Measured properties

In the laboratory, BaMgSiO4 (P63, Z = 6, Guinier powder X-ray diffraction) shows a cell volume of 630.6 Å³.

According to lab measurements, LiSbF6 (R-3, hexagonal axes, Z = 3, single crystal, single-crystal XRD) has a cell volume of 316 Å³.

In the laboratory, Sr (fcc, Fm-3m, 4 atoms per cell, 293 K) shows a cell volume of 224.2 Å³.

According to lab measurements, Na2Sn3Au (P63/mmc, 24 atoms per cell, single crystal, single-crystal X-ray diffraction) has a cell volume of 598 Å³.

In the laboratory, LuOI (P4/nmm, 6 atoms per cell) shows a cell volume of 136.8 Å³.

According to lab measurements, HfB2 (AlB2 type, P6/mmm, 3 atoms per cell) has a cell volume of 29.73 Å³.

In the laboratory, TlCdF3 (Pm-3m, 5 atoms per cell, compiled experimental lattice constant) shows a cell volume of 85.18 Å³.

In the laboratory, SnSe (alpha-SnSe, GeS type, orthorhombic Pnma, Pnma, Z = 4, Pnma setting, powder x-ray diffraction) shows a cell volume of 212.2 Å³.

According to lab measurements, ZrMo2 (MgCu2 type (C15), Fd-3m, Z = 8) has a cell volume of 436.7 Å³.

In the laboratory, Ni2SbTe2 (P63/mmc, 10 atoms per cell, diffraction) shows a cell volume of 206.3 Å³.

According to lab measurements, Cu2ZnSnSe4 (I-4, 16 atoms per cell, powder, XRD) has a cell volume of 369.3 Å³.

In the laboratory, H5C5N2Cl (P21/c, 52 atoms per cell, 298 K, diffraction) shows a cell volume of 600.3 Å³.